Calculated properties

formula & space group & system & theory & V/N [A^3/atom] & experiment \\
\hline
tetragonal CaLa$_{5}$Te$_{8}$ & I-4, No. 82 & - & r²SCAN+rVV10 & 32.1 & - \\
orthorhombic Hf$_{2}$ZrCo$_{2}$Ga$_{6}$ & Pmmn, No. 59 & - & DFT-PBE & 16.1 & - \\
Ir2CuZn3 & Cmmm & - & DFT-PBEsol & 13.1 & - \\
Hf3S5Te & P3m1 & - & rVV10 & 24.0 & - \\
orthorhombic Mn$_{2}$InB$_{2}$ & Cmmm, No. 65 & - & DFT-r2SCAN & 10.3 & - \\
tetragonal Sr$_{5}$Co$_{2}$N$_{4}$ & P4/ncc, No. 130 & - & DFT-r2SCAN & 21.1 & volume = 21.27 Å³/atom (295 K, diffraction) \\
ZrIrGe & Pnma & - & DFT-r2SCAN & 16.8 & - \\
orthorhombic In$_{4}$NP$_{2}$As & Pmm2, No. 25 & Pmm2 order with 29% unlike pairs & PET-OMat-S (machine-learned potential) & 24.1 & - \\
rhombohedral KIrS$_{2}$ & R3m, No. 160 & +3% uniaxial strain along [0001] & SOGGA11-X & 20.7 & - \\
monoclinic NaTlTeSe$_{4}$ & Cm, No. 8 & - & DFT-r2SCAN & 28.9 & - \\
monoclinic C$_{7}$H$_{3}$IN$_{4}$ & P2$_{1}$, No. 4 & at 1.5 GPa & rVV10 & 12.0 & C7H3IN4 (P21) at ambient pressure: volume = 13.22 Å³/atom (100 K, diffraction) \\
orthorhombic CBr$_{2}$Se$_{4}$ & Pna2$_{1}$, No. 33 & - & HSE06+D3 & 28.8 & volume = 26.82 Å³/atom (diffraction) \\
two-layer pseudowollastonite (CaSiO3) & C2/c & - & rigid-ion Morse (force field) & 13.5 & volume = 13.27 Å³/atom (diffraction) \\
RbCaH3 & Pm-3m & - & DFT-r2SCAN & 18.5 & volume = 18.80 Å³/atom (diffraction) \\
cubic Ti$_{3}$Sn & Pm-3m, No. 221 & - & DFT-r2SCAN & 18.4 & - \\
HoMnCu4P3 & Pnma & - & DFT-r2SCAN & 14.2 & - \\